Calculated properties

| Crystal | Symmetry | experiment | Functional | Remark | Result |
|---|---|---|---|---|---|
| Rb<sub>2</sub>KTlF<sub>6</sub> | Fm-3m | - | r2SCAN0 | - | calculated min. direct gap 7.33 eV; crystal density 4.46 g/cm³; energy above the lowest-energy combination of other phases 27 meV per atom |
| KLuP<sub>2</sub>S<sub>6</sub> | P2<sub>1</sub> | - | hybrid DFT (HSE06) | - | calculated min. direct gap 3.76 eV |
| K<sub>4</sub>BeP<sub>2</sub> | R-3m | - | r2SCAN+rVV10 | - | calculated min. direct gap 1.58 eV |
| Cs<sub>2</sub>SnI<sub>4</sub>Br<sub>2</sub> | I4/mmm | Cs2SnI4Br2 (alloy, Fm-3m): band gap 1.4 eV (film, from diffuse reflectance spectra) | hybrid DFT (HSE06) | - | calculated min. direct gap 0.99 eV |
| Cs2ThCl6 | Fm-3m | - | HSEsol | - | calculated min. direct gap 6.46 eV; calculated electronic band gap E<sub>g</sub> with SOC included 6.37 eV; crystal density 3.80 g/cm³; energy above the lowest-energy combination of other phases 14 meV per atom |
| Fe<sub>2</sub>OF<sub>3</sub> | P2<sub>1</sub> | - | r2SCAN+U | - | calculated min. direct gap 1.58 eV |
| AsPS2Br4 | P1 | - | r2SCAN+D4 | - | calculated min. direct gap 2.12 eV |
| V<sub>6</sub>Ir<sub>6</sub>Be<sub>2</sub>Ge<sub>5</sub> | P3m1 | - | DFT (r2SCAN) | - | calculated min. direct gap 0.41 eV |
| NaLi2F3 | P-62m | - | hybrid DFT (HSE06) | - | calculated min. direct gap 8.36 eV |
| defect chalcopyrite HgGa<sub>2</sub>S<sub>4</sub> | I-4 | smallest direct gap 2.84 eV (thiogallate, 300 K, optical), band gap 2.84 eV (defect chalcopyrite, 298 K) | hybrid DFT (HSE06) | - | calculated min. direct gap 2.66 eV; calculated electronic band gap E<sub>g</sub> with SOC included 2.63 eV |
| HoTm<sub>3</sub>O<sub>6</sub> | R-3 | - | DFT (PBE) | 4f levels left out | calculated min. direct gap 3.95 eV |
| ReSeS | F-43m | ReSeS (alloy, P-1): optical gap 1.39 eV (exciton peak in optical absorption) | hybrid DFT (HSE06) | - | calculated min. direct gap 1.67 eV |
| RaBaO<sub>2</sub> | P-3m1 | - | hybrid DFT (HSE06) | - | calculated min. direct gap 3.14 eV |
| In<sub>4</sub>Hf<sub>3</sub>O<sub>12</sub> | P-1 | - | hybrid DFT (HSE06) | - | calculated min. direct gap 4.28 eV |
| Li6Mg5In4Cl20 | P21/c | - | hybrid DFT (HSE06) | - | calculated min. direct gap 4.37 eV |
| tetragonal BiOCl | P4/nmm | smallest direct gap 3.5 eV (298 K, optical absorption) | hybrid DFT (HSE06) | - | calculated min. direct gap 4.10 eV |